| Formula | Symmetry | System | measured | Theory | Result |
|---|---|---|---|---|---|
| trigonal Ir$_{2}$MgSi$_{2}$Zn$_{3}$ | P3m1, trigonal | - | - | r2SCAN meta-GGA | plasma energy 5.53 eV; root mean square (RMS) electron velocity on the Fermi surface 10.4 ×10⁵ m/s; ρλ 17.5 ×10⁻¹⁶ Ω m²; smallest intraband plasma frequency 1.58 eV; largest principal value of ω$_{p}$ 6.67 eV; product of resistivity and electron mean free path along the most favourable axis 12.0 ×10⁻¹⁶ Ω m² |
| Mo2Ru6B | Fm-3m | - | - | r2SCAN meta-GGA | computed band-gap energy 0.00 eV |
| tetragonal BaMgRhSi | P4/nmm, tetragonal | - | - | r2SCAN meta-GGA | unscreened plasma energy of the conduction electrons 3.77 eV; minimum Drude plasma frequency over polarization directions 1.34 eV; energy of the lowest plasmon mode 10.21 eV; plasmonic figure of merit −ε′/ε″ at 633 nm 0.38; opaque-surface solar absorptance α$_{sol}$ 43 %; visible light transmission (VLT) through a 10 nm film 47 % |
| tetragonal F$_{6}$Li$_{2}$Sn | P4$_{2}$/mnm, tetragonal | (110) facet, terminated by F (out of 3 F), with 2 F (out of 3 F) and Li$_{4}$Sn$_{2}$F$_{6}$ beneath | - | r2SCAN meta-GGA | out-of-plane displacement of outer fluorine atoms (positive away from the slab centre) 0.01 Å |
| MgAgAs-type ErNiSb | - | - | mean speed of sound = 2.75 km/s (half-Heusler (MgAgAs type), ceramic, 300 K, pulse-echo ultrasound) | r2SCAN meta-GGA | bulk/shear modulus ratio 1.56; P-wave velocity V$_{P}$ 4.52 km s⁻¹; S-wave velocity V$_{S}$ 2.66 km s⁻¹; average sound velocity 2.95 km s⁻¹; characteristic Debye temperature Θ 320 K; minimum phonon thermal conductivity 0.73 W/m-K |
| HfSnCl6 | P-31c | - | - | r2SCAN+rVV10 | EFG tensor eigenvalue V$_{zz}$ for Cl -6.59 ×10²¹ V/m²; asymmetry parameter η of the Cl EFG tensor 0.54; magnitude of C$_{Q}$(Cl) 13.0 MHz; highest pure quadrupole resonance frequency of chlorine 6.82 MHz |
| tetragonal O$_{4}$Pd$_{2}$Po | I4$_{1}$/a, tetragonal | - | - | r2SCAN shifted to the HSE06 gap | computed absorption threshold measured from the band-gap energy 0.07 eV; E$_{onset}$ (direct absorption, α = 10/μm) 2.20 eV; direct optical absorption coefficient α at λ = 589 nm 7.7 per μm; ideal solar conversion efficiency of a 0.5 micron thick PV cell without phonon-assisted absorption 28.5 % |
| tetragonal F$_{3}$Li$_{2}$Rb | I4/mmm, tetragonal | - | - | MS1 | formation enthalpy -2.86 eV atom⁻¹ |